{"formula": "SiAsH", "sg": "Pnma", "xc": "HSE06+D3", "calculated direct band gap [eV]": 2.30, "ρ_calc [g/cm3]": 3.55, "energy relative to competing phases [meV per atom]": 29}
{"formula": "InSn2Ge2Te", "sg": "P-3m1", "xc": "DFT-HSE06", "calculated direct band gap [eV]": 0.39}
{"formula": "LiIrSe2", "sg": "P-3m1", "xc": "DFT-HSE06", "calculated direct band gap [eV]": 1.80}
{"formula": "SnBrF", "sg": "P4/nmm", "xc": "DFT-HSE06", "calculated direct band gap [eV]": 2.92}
{"formula": "KYSiSe4", "sg": "P2_1", "xc": "DFT-HSE06", "calculated direct band gap [eV]": 3.18}
{"formula": "Na2PdP2", "sg": "P2_1/c", "xc": "DFT-HSE06", "calculated direct band gap [eV]": 1.33}
{"formula": "Ba8(O2)9", "sg": "Fmmm", "xc": "DFT-HSE06", "calculated direct band gap [eV]": 1.08}
{"formula": "RbAcS2", "sg": "P63/mmc", "xc": "DFT-HSE06", "calculated direct band gap [eV]": 3.92, "calculated SOC-corrected band gap [eV]": 3.73, "ρ_calc [g/cm3]": 4.74, "energy relative to competing phases [meV per atom]": -138}
{"formula": "NaGaF4", "sg": "I4_1/a", "xc": "r2SCAN0", "calculated direct band gap [eV]": 9.40, "ρ_calc [g/cm3]": 3.89, "energy relative to competing phases [meV per atom]": 49}
{"formula": "RbYS2", "sg": "P-6m2", "xc": "DFT-HSE06", "calculated direct band gap [eV]": 4.10, "ρ_calc [g/cm3]": 3.60}
{"formula": "HfZrF8", "sg": "P-4", "xc": "DFT-HSE06", "calculated direct band gap [eV]": 7.53}
{"formula": "Cd2SnSe4", "sg": "P222_1", "xc": "DFT-HSE06", "calculated direct band gap [eV]": 1.73}
{"formula": "NaNO2", "sg": "Pmmn", "xc": "DFT-HSE06", "calculated direct band gap [eV]": 4.29, "experiment": "NaNO2 (Imm2): optical gap 3.14 eV (293.15 K, optical absorption edge)"}
{"formula": "12R-Rb2LiFeF6", "sg": "R-3m", "xc": "r2SCAN+U", "calculated direct band gap [eV]": 3.50}
{"formula": "Bi4Au2O9", "sg": "P-42_1c", "xc": "DFT-HSE06", "calculated direct band gap [eV]": 2.36, "calculated SOC-corrected band gap [eV]": 2.03}
{"formula": "SrGe(BO3)2", "sg": "R-3", "xc": "PBE0", "calculated direct band gap [eV]": 7.63, "ρ_calc [g/cm3]": 4.26}
{"formula": "Ag2PbSiSe4", "sg": "I222", "xc": "DFT-HSE06", "calculated direct band gap [eV]": 1.12}
{"formula": "Cs5Na4Ce3F18", "sg": "Cm", "xc": "r2SCAN+U", "calculated direct band gap [eV]": 1.95}
{"formula": "Ba2RuCl6", "sg": "Fm-3m", "xc": "DFT-PBE", "calculated direct band gap [eV]": 1.35}
{"formula": "Ag2Se", "sg": "Pbcm", "xc": "DFT-HSE06", "calculated direct band gap [eV]": 2.25, "experiment": "Ag2Se (β, orthorhombic, P212121): band gap 0.15 eV (bulk)"}
{"formula": "HgAuI3", "sg": "I4_122", "xc": "DFT-PBE", "calculated direct band gap [eV]": 2.18}
{"formula": "Rb2PtS2", "sg": "Immm", "xc": "DFT-PBE", "calculated direct band gap [eV]": 1.79}
{"formula": "Ca3AlSb3", "sg": "Pnma", "xc": "DFT-HSE06", "calculated direct band gap [eV]": 0.97}
{"formula": "La2ThSnSe3", "sg": "Cc", "xc": "DFT-HSE06", "calculated direct band gap [eV]": 0.51}